Computed values

## Cu2O(SeO3) (P213)
r²SCAN+U, Reuss's bound at 300 K results
Reuss bulk modulus at 300 K by r2SCAN+U: 65.1 GPa
lab value: bulk modulus = 74.8 GPa (cubic, quoted from earlier high-pressure experiment)